First-principles data

HSEsol run on β-AgGaO₂, sheared by +5.4% between the [001] and [010] axes finished: calculated E_g^dir = 1.791 eV, median photon energy hν for optical transitions = 8.653 eV; vs lab value: unstrained AgGaO2 (β, Pna21): band gap 2.1 eV
MS2 run on orthorhombic Al₂TiO₅ (Pnnm) finished: calculated E_g^dir = 4.153 eV
HSE06 hybrid DFT run on trigonal Sr₃Ga₃Ge₂SbO₁₄ (P321) finished: calculated E_g^dir = 5.158 eV
HSE06+D3 run on beta-GaS (P6₃/mmc), sheared by +2.25% between the [112̄0] and [11̄00] axes finished: calculated E_g^dir = 2.802 eV, hole conductivity effective mass (directional harmonic mean) = 0.542 m_0, strain energy = 1.535 meV atom⁻¹, shear component of the stress tensor = 1.002 GPa; vs lab value: unstrained GaS (P63/mmc): smallest direct gap 2.79 eV (powder, diffuse reflectance)
BEEF-vdW run on orthorhombic Sr₂TaNO₃ (Immm), pressure: 4 GPa finished: calculated E_g^dir = 0.758 eV
HSE06 hybrid DFT run on tetragonal Ga₃BN₂P₂ (P4̄m2) finished: calculated E_g^dir = 1.091 eV
HSE06 hybrid DFT run on NaLi3B2F10 (C2/m), -0.5% biaxial strain in the (001) plane finished: calculated E_g^dir = 9.684 eV, strain energy = 0.143 meV atom⁻¹, mean in-plane stress σ_∥ (positive = tensile) = -0.405 GPa
mBEEF run on orthorhombic CClN (Pmmn) finished: calculated E_g^dir = 6.657 eV
HSE06+D3(BJ) run on monoclinic HfZrTiS₆ (Cm) finished: calculated E_g^dir = 1.350 eV
HSE06@PBE run on 2H-WS₂, 2D sheet, 1L finished: calculated E_g^dir = 2.351 eV; vs lab value: WS2 (P63/mmc): smallest direct gap 1.97 eV (roughly, as the A exciton's energy, at an unstated temperature, by spectroscopic ellipsometry, on exfoliated multilayer flakes)
LAK run on orthorhombic ordered Cd₀.₅Hg₀.₅S₀.₇₅Se₀.₂₅ (Amm2) finished: calculated E_g^dir = 0.725 eV
DFT (PBEsol) run on rhombohedral ordered Ge₀.₆₂₅Si₀.₃₇₅ (R3m), under uniaxial strain of +2.4% in the [112̄0] direction, other dimensions fixed finished: calculated E_g^dir = 0.334 eV
HSE06 hybrid DFT run on rock-salt CdS (Fm3̄m) finished: calculated E_g^dir = 2.972 eV; vs lab value: CdS (wurtzite, P63mc): band gap 2.5 eV (bulk)
DFT (PBEsol) run on tetragonal Sr₂TiPtO₆ (I4/m) finished: calculated E_g^dir = 1.014 eV
GAM run on monoclinic MoSTe (Cm), ε_[010] = +3%, uniaxial finished: calculated E_g^dir = 1.069 eV
M06-SX run on trigonal Zn₂SeCl₂ (P3̄m1) finished: calculated E_g^dir = 2.807 eV